DFT results

Formula & Symmetry & Case & Theory & Result & lab value \\
\hline
C15 Cr$_2$Nb & Fd-3m & +1.5% equibiaxial strain in (001) & BEEF-vdW & V/N 14 Å³/atom & unstrained Cr2Nb (Fd-3m): volume = 14.13 Å³/atom (diffraction) \\
tetragonal RhLaGe$_3$(110) & I4mm & - & DFT (r2SCAN) & E$_{surf}$ 1.1 J/m^2 & - \\
monoclinic LaBaF$_5$ & C2/c & - & hybrid DFT (HSE06) & theoretical band gap E$_g$ 9.3 eV & - \\
monoclinic ordered Ga$_{0.75}$Al$_{0.25}$N & Cm & - & DFT (r2SCAN) & electron Fröhlich coupling constant 0.515; electron polaron binding energy 50 meV; e⁻ polaron eff. mass 0.25 m0; Fröhlich electron-phonon coupling parameter for holes 1.37; polaron binding energy for holes 134 meV; polaron-renormalized hole effective mass 2.3 m0 & - \\
monoclinic NpAcRb$_2$Se$_4$ & P2/m & - & r2SCAN+rVV10 & E$_{hull}$ 9 meV per atom; energy of cohesion 4.59 eV per atom; ρ$_{calc}$ 5.80 g cm⁻³; spin-orbit-corrected formation energy per atom -1.906 eV per atom & - \\
tetragonal ordered Ba$_{0.5}$Sr$_{0.5}$TiO$_3$ & P4/mmm & -0.8% equibiaxial strain in (001) & PET-OMat-S (machine-learned potential) & energy relative to the unstrained structure 1.691 meV per atom; average in-plane stress (σ$_{xx}$ + σ$_{yy}$)/2 (tensile > 0) -2.719 GPa & - \\
monoclinic GeSb$_4$S$_7$ & P2$_1$/m & - & hybrid DFT (HSE06) & theoretical band gap E$_g$ 1.6 eV & - \\
tetragonal AlZnBa$_6$(001) & I4/mmm & 2 Ba termination above ZnAl & DFT (r2SCAN) & E$_{vac}$ − E$_F$ 2.5 eV & - \\
triclinic Cu$_2$Bi$_4$Sr$_3$O$_{12}$ & P1 & spin-restricted & DFT (r2SCAN) & ΔH$_f$ -1.6 eV per atom & - \\
Zn4O3S & I-42m & - & r2SCAN shifted to the HSE06 gap & refractive index for 589 nm light polarised normal to the c axis 2.23; c-axis refractive index at 589 nm 2.28 & - \\
hexagonal Mo$_{12}$P$_7$ & P-6 & - & DFT (r2SCAN) & small-sphere absorption in water over the 400–700 nm range 11 μm²/μm³; small-sphere absorption in water over the 700–1350 nm range 3.6 μm²/μm³ & - \\
orthorhombic W$_2$B$_3$ & Cmcm & - & DFT (r2SCAN) & V/N 9 Å³/atom & - \\